{"compound": "Rb3PaU2Te6", "space_group": "C2/m", "method": "r²SCAN+rVV10", "N_6d(EF) of Pa in states/(eV·Pa atom)": 0.28, "N_5f(EF) of Pa in states/(eV·Pa atom)": 1.56, "N_6d(EF) of U in states/(eV·U atom)": 0.41, "N_5f(EF) of U in states/(eV·U atom)": 0.19, "N_5s(EF) of Te in states/(eV·Te atom)": 0.002, "N_5p(EF) of Te in states/(eV·Te atom)": 0.041}
{"compound": "Sr2MnPd3Ge4", "space_group": "#115", "method": "r2SCAN meta-GGA", "plasma energy [eV]": 4.45, "root-mean-square Fermi velocity [×10⁵ m/s]": 6.10, "electrical resistivity times electron MFP [×10⁻¹⁶ Ω m²]": 15.6, "ωp,min [eV]": 2.61, "plasma frequency along the direction where it is highest [eV]": 5.13, "ρλ product along the best axis [×10⁻¹⁶ Ω m²]": 11.7}
{"compound": "BaNi12B6", "space_group": "#166", "method": "r2SCAN meta-GGA", "Ba root mean square displacement (1D RMSD) at 0 K [Å]": 0.034, "Ni root mean square displacement (1D RMSD) at 0 K [Å]": 0.039, "B root mean square displacement (1D RMSD) at 0 K [Å]": 0.060}
{"compound": "NdScTe2", "space_group": "#166", "method": "r²SCAN, from the optical spectrum", "Drude plasma frequency [eV]": 4.70}
{"compound": "AgZn2GaSe4", "space_group": "I-42m", "system": "Si on Ga's site", "method": "HSE06 hybrid DFT", "(+/0) CTL above the VBM [eV]": 1.82, "(+/0) CTL below the CBM [eV]": 0.02}
{"compound": "ScNb2Al4", "space_group": "#139", "system": "(1 0 1) slab, outermost layer a half-occupied layer of Sc, subsurface Nb", "method": "r2SCAN meta-GGA", "work function [eV]": 3.52}
{"compound": "C7H7IN2O3", "space_group": "#2", "method": "r²SCAN+rVV10", "C44 [GPa]": 13.7, "C55 [GPa]": 13.9, "C66 [GPa]": 9.0, "C14 [GPa]": -7.7, "C15 [GPa]": 5.9, "C16 [GPa]": -2.6}
{"compound": "Pt2MnSi", "space_group": "#63", "method": "r2SCAN meta-GGA", "mean net atomic charge of Pt from Bader analysis [e]": -1.14, "mean net atomic charge of Mn from Bader analysis [e]": 1.04, "mean net atomic charge of Si from Bader analysis [e]": 1.23}
{"compound": "ScCoZn11", "space_group": "#12", "method": "r2SCAN meta-GGA", "(ρλ)_max (worst transport axis) [×10⁻¹⁶ Ω m²]": 22.8}
{"compound": "cubic CsMgPO4·6H2O", "method": "r2SCAN meta-GGA", "bulk/shear modulus ratio": 33.3, "speed of sound (longitudinal) [km/s]": 4.66, "vt [km/s]": 0.79, "mean sound velocity vm [km/s]": 0.91, "characteristic Debye temperature Θ [K]": 125, "minimum lattice thermal conductivity [W/mK]": 0.75}
{"compound": "CaCdCu4O6", "space_group": "Pmm2", "system": "-1.5% biaxial strain in the (100) plane", "method": "HSE06 hybrid DFT", "mean density of states in a window of roughly ±0.4 eV centred on EF [states/eV per atom]": 0.201, "strain energy Es [meV per atom]": 2.044, "average in-plane stress (tensile positive) [GPa]": -1.806}
{"compound": "Ta3WRu", "space_group": "Cmcm", "system": "(100) surface", "method": "r2SCAN meta-GGA", "work function [eV]": 4.65}
{"compound": "YAG (yttrium aluminium garnet)", "space_group": "#230", "method": "PBE+D3", "volume [Å³ per atom]": 10.9, "measured": "volume = 10.83 Å³/atom (diffraction)"}
{"compound": "MgBe5S2Te4", "space_group": "P3m1", "system": "+3% uniaxial strain along [0001], other dimensions held", "method": "TPSSh", "calculated bandgap [eV]": 1.30}
{"compound": "Ta2CoAl3", "space_group": "R-3m", "system": "at 5 GPa", "method": "r2SCAN meta-GGA", "volume [Å³ per atom]": 14.2}
{"compound": "CrTi3C2N2", "space_group": "P3m1", "system": "on the lattice of CrMo3C2N2", "method": "TASK", "mean density of states in a window of roughly ±0.2 eV centred on EF [states/eV per atom]": 0.396}
{"compound": "Nb3Fe8Pt", "space_group": "#156", "method": "r²SCAN+SOC", "net spin magnetization [T]": 1.27}
{"compound": "Ni6TiSi3Ge", "space_group": "Amm2", "method": "r2SCAN meta-GGA", "average nearest-neighbor distance around Si (CN = 6) [Å]": 2.299}
{"compound": "BiAlSe", "space_group": "#11", "system": "at 600 K", "method": "r²SCAN+rVV10", "median mean free path Λ of thermal energy carriers [nm]": 11, "median group velocity of heat-carrying phonons [km/s]": 1.5, "median phonon scattering time for heat-carrying modes [ps]": 9.6}
{"compound": "Mg4NiPd3", "space_group": "R-3m", "method": "r2SCAN meta-GGA", "wavelength of the reflectance dip [nm]": 440, "R at the reflectance dip [%]": 49}
{"compound": "Ti2Mo2SSe7", "space_group": "P3m1", "method": "HSE06 hybrid DFT", "remark": "doubtful: it includes the strain energy of another functional's geometry", "E_f [eV per atom]": -0.94}
{"compound": "Ca4AsNSe", "space_group": "#107", "method": "r²SCAN+SOC", "electrical conductivity per relaxation time σ/τ of the undoped material at 600 K [×10¹⁸ per Ω m s]": 1.6e-05, "electrical conductivity per relaxation time σ/τ of the undoped material at 900 K [×10¹⁸ per Ω m s]": 0.0019}
{"compound": "KMgP3O9", "space_group": "P-6c2", "system": "Cl on O's site, site 12l at 0.07 0.41 0.12, in the growth that favours it most", "method": "r²SCAN with HSE06 band edges", "E_f(q = +1, EF = E_VBM) [eV]": -1.65, "E_f(q = 0, EF = E_VBM) [eV]": 2.83, "E_f(q = -1, EF = E_VBM) [eV]": 6.52}
{"compound": "lithium trisilicate", "space_group": "#57", "system": "at 600 K", "method": "r2SCAN meta-GGA", "a-axis lattice thermal conductivity [W/mK]": 2.3, "LTC along the b-axis [W/mK]": 3.0, "lattice thermal conductivity κl in the c direction [W/mK]": 2.8}